When cubic Er₂CuAl [Fm3̄m] is calculated with r²SCAN+rVV10 (remark: 4f moments left out), the magnetization M is 0.00 μB/atom. We ran r²SCAN+U on åkermanite-type Ba₂CoGe₂O₇ and found that its magnetization M is 0.00 μB/atom. As measured, it has a saturation moment per atom of 0.275 μB (in a saturating field, in the basal plane, 4 K, magnetization). When pyrochlore gadolinium titanate is calculated with r2SCAN meta-GGA, the magnetization M is 0.00 μB/atom. When orthorhombic Sc₅Mg₄Co₂ [Pbam] is calculated with r2SCAN meta-GGA, the magnetization M is 0.00 μB/atom. We ran r2SCAN meta-GGA on Co2PS3 [P21] and found that its magnetization M is 0.17 μB/atom. We ran r²SCAN+rVV10 on monoclinic RhAu₃Sb₂ [P2₁/c] and found that its magnetization M is 0.00 μB/atom. We ran SCAN+rVV10 on ZrFe4Au [F-43m] and found that its magnetization M is 1.54 μB/atom. When hexagonal Y₃CoIn₃Sn₂ [P6̄2m] is calculated with r2SCAN meta-GGA, the magnetization M is 0.00 μB/atom. When monoclinic Bi₅Al₂O₁₂ [C2/m] is calculated with r2SCAN meta-GGA, the magnetization M is 0.05 μB/atom. When triclinic Ce₆Si₄S₁₇ [P1̄] is calculated with revPBE+D3, the magnetization M is 0.19 μB/atom. We ran r2SCAN meta-GGA on tetragonal CrGeAl₂ [I4/mmm] (under 20 GPa) and found that its magnetization M is 0.00 μB/atom. We ran r2SCAN meta-GGA on tetragonal FeNi₁₄Si [P4/mmm] and found that its magnetization M is 0.73 μB/atom. We ran r2SCAN meta-GGA on tetragonal NiPt₂Hg₂ [I4/mmm] and found that its magnetization M is 0.00 μB/atom. When tetragonal Ba₂La₂Sb₂O [I4/mmm] is calculated with r²SCAN+rVV10, the magnetization M is 0.07 μB/atom. When trigonal Cr₂UO₆ [P3̄1m] is calculated with r²SCAN+rVV10, the magnetization M is 0.00 μB/atom. When zincblende zinc monoselenide is calculated with r2SCAN meta-GGA, the magnetization M is 0.00 μB/atom. When tetragonal BaV₂P₂ [I4/mmm] is calculated with r2SCAN meta-GGA, the magnetization M is 0.00 μB/atom. When monoclinic RbTl₂LaS₃ [P2₁/m] is calculated with r²SCAN+rVV10, the magnetization M is 0.00 μB/atom. We ran rev-vdW-DF2 on Nb6FeAl [Pm-3] and found that its magnetization M is 0.00 μB/atom. When tetragonal ordered Y₂Hf₀.₅Ti₀.₅IrSi₂ [I4̄2m] is calculated with r2SCAN meta-GGA (remark: doubtful), the magnetization M is 0.21 μB/atom. When tetragonal Ba₂YUO₆ [I4/m] is calculated with r²SCAN+U, the magnetization M is 0.10 μB/atom. We ran r²SCAN+D3(BJ) on monoclinic MgVI₄ [C2/m] (FM configuration) and found that its magnetization M is 0.50 μB/atom. We ran r²SCAN+U on monoclinic K₂PbUCl₈ [P2/m] and found that its magnetization M is 0.17 μB/atom. When orthorhombic La₇Pb₃O₂ [Cmmm] is calculated with r²SCAN+rVV10, the magnetization M is 0.00 μB/atom. When tetragonal Y₄FeB₁₄ [P4/mnc] is calculated with r2SCAN meta-GGA, the magnetization M is 0.00 μB/atom. When Pt2CoAl [I4/mmm] is calculated with r2SCAN meta-GGA, the magnetization M is 0.54 μB/atom. When orthorhombic HfOBr₂ [Immm] is calculated with r2SCAN meta-GGA, the magnetization M is 0.00 μB/atom. When orthorhombic CoZn₅ [Cmmm] is calculated with r2SCAN meta-GGA, the magnetization M is 0.00 μB/atom. We ran r²SCAN+U on Fr5Ce2F12 [C2/m] and found that its magnetization M is 0.05 μB/atom. When DyFeO3 [Pnma] is calculated with r2SCAN meta-GGA (remark: 4f moments left out), the magnetization M is 0.00 μB/atom. We ran r²SCAN+rVV10 on triclinic CsLi₂TcBr₈ [P1̄] and found that its magnetization M is 0.00 μB/atom. We ran PBEsol+SOC on tetragonal NpSi₃ [P4/mmm] and found that its magnetization M is 0.00 μB/atom.